DFT results

Compound  Space group  System  lab value  Method  Remark  Result
TaVO5  P21/c  electrons  -  r2SCAN with spin–orbit coupling  -  maximum PF/τ at 300 K with a Seebeck coefficient of at least 100 μV/K in magnitude 4.7 ×10¹⁰ W/(m K² s)
CuInSnSe$_{4}$  I$\bar{4}$, no. 82  -  -  r2SCAN+rVV10 and r2SCAN  signs depend on the cell's orientation  piezoelectric charge coefficient d14 -5.3 pC/N; piezoelectric charge coefficient d15 5.0 pC/N; piezoelectric charge coefficient d31 4.2 pC/N; piezoelectric charge coefficient d36 -10.3 pC/N
KMnIn$_{2}$Cl$_{5}$  Cmc2$_{1}$, no. 36  -  -  r2SCAN+U+rVV10  -  NN Mn–Cl separation 2.43 Å; NN In–Cl separation 3.01 Å; NN K–Cl separation 3.04 Å
RbMgAsO$_{4}$  P2$_{1}$/m, no. 11  -  -  HSE06 hybrid DFT  -  net spin moment 0.00 μ_B/atom
Li(C$_{2}$H$_{3}$N)(BF$_{4}$)  P2$_{1}$/c, no. 14  -  -  r2SCAN meta-GGA  -  Debye-averaged speed of sound 1.97 km s⁻¹; maximum sound velocity over all directions 3.61 km s⁻¹; min. single-crystal sound speed (all directions) 1.46 km s⁻¹; polycrystalline acoustic impedance 4.9 MRayl; Cahill's glass limit of the phonon thermal conductivity at 300 K 0.69 W/(m K)
GdPt$_{5}$Al$_{2}$  I4/mmm, no. 139  -  -  GGA-PBEsol  -  density of states within about 0.2 eV of the Fermi energy 0.227 states/eV per atom; spin polarisation of the electronic states near the Fermi level -3.97 %; isotropic shear modulus μ (Hill approximation) 72.48 GPa; Hill Young's modulus E$_{H}$ 193.3 GPa; elastic modulus C$_{11}$ 274.1 GPa; elastic modulus C$_{12}$ 150.4 GPa
Fe$_{7}$Zn  I4/mmm, no. 139  -  -  r2SCAN meta-GGA  -  density of states at the Fermi level 0.64 per eV per atom
BaSrYNbO6  P222  -  -  r2SCAN meta-GGA  -  E_above_hull 14 meV atom⁻¹; cohesive energy 6.52 eV atom⁻¹; density ρ 5.70 g/cm3
NaBiSn$_{2}$S$_{4}$  Fmm2, no. 42  -  -  r2SCAN meta-GGA  -  mean atoms-in-molecules (AIM) basin volume for Na 9.6 Å^3; mean atoms-in-molecules (AIM) basin volume for Bi 23.1 Å^3; mean atoms-in-molecules (AIM) basin volume for Sn 22.8 Å^3; mean atoms-in-molecules (AIM) basin volume for S 29.7 Å^3
VCuZn$_{2}$  P4/mmm, no. 123  -  -  r2SCAN meta-GGA  -  mean atomic volume 13.2 Å³ per atom
SrSeO4  P21/c  -  volume 14.52 Å³/atom (diffraction)  r2SCAN meta-GGA  -  mean atomic volume 14.6 Å³ per atom
Y$_{2}$ScP$_{2}$  P4/mbm, no. 127  -  -  r2SCAN meta-GGA  -  real permittivity ε′ at 633 nm 9.2; ε$_{2}$ at 633 nm 11